Computed values

formula	symmetry	case	theory	remark	WF [eV]	expt.
Ba3AlO	Pm-3m	(100) surface, ending in Ba2O over BaAl	r2SCAN+rVV10	-	2.52	-
AgInCr4Se8(110)	F-43m	top layer half a plane of Se, then AgInCr2Se4	r2SCAN	-	5.22	-
gadolinium cuprate(100)	I4/mmm	d_slab = 7.7 Å	HSE06	doubtful: this k-mesh is coarse for a metal	4.31	-
La3Sb2S(10-13)	P-3m1	-	r2SCAN	-	2.99	-
Ti2Ta3Mo4(105)	I4/mmm	-	r2SCAN	-	4.12	-
dititanium carbide(11-20)	P-3m1	d_slab = 9.1 Å	r2SCAN+rVV10	-	3.36	-
NbIr2Cu	-	(100) film, about 8 Å thick ({110} on the underlying tetragonal axes), with Pd for the outermost Cu	PBEsol	-	4.89	-
CaPd3V4O12	Im-3	(211) surface, ending in O over PdV (out of CaPdV2) and O	r2SCAN	-	5.33	-
tin diselenide(112)	I4/mcm	-	r2SCAN+rVV10	-	4.42	SnSe2 (1T (CdI2-type), P-3m1): work function = 5.35 eV (film, (001) face, UPS)
V4Pd(100)	Fmmm	d_slab = 7.7 Å	HSEsol	-	3.89	-
Co2FeAl(110)	P4/mmm	-	r2SCAN	-	4.75	-
TaZn2	P63/mmc	(11-20) surface, ending in Zn over Ta2Zn2	r2SCAN	-	4.61	-
La2ZnGa10(001)	I4/mmm	top layer half a plane of Zn, then 2 Ga	r2SCAN	-	4.61	-
Cu2MnAl Heusler alloy(110)	-	-	r2SCAN	-	4.53	-
YAgAl(11-20)	P-6m2	d_slab = 11.4 Å	r2SCAN+D3(BJ)-ATM	doubtful: the cells may differ in a second way, such as a distortion that only some of them made, so their differences needn't come from the stated change	3.85	-
WPt2	Cmcm	(001) surface, 11.3 Å film	r2SCAN+SOC	-	5.40	-
Pt2PdNi3(11-20)	P3m1	d_slab = 6.7 Å	HSE06	doubtful	4.52	-
half-Heusler PrPdBi(100)	-	-	r2SCAN	-	3.46	-
Ti3Nb2C4(001)	C2/m	d_slab = 6.5 Å	LDA	-	3.20	-
BaLa2O2	P-3m1	(01-12) surface	r2SCAN	-	2.45	-
L21 Ru2VGa(100)	-	top layer 2 Ru, then VGa	r2SCAN	-	4.07	-
Cu2In2Sb(010)	C2/m	d_slab = 11.5 Å	PBEsol	-	4.42	-
SrRh2B2N(112)	I4/mmm	top layer B, then SrRh2N	r2SCAN	-	3.61	-
SrPdAgGe2(101)	I-4m2	top layer half a plane of Sr, then Pd	r2SCAN	-	2.71	-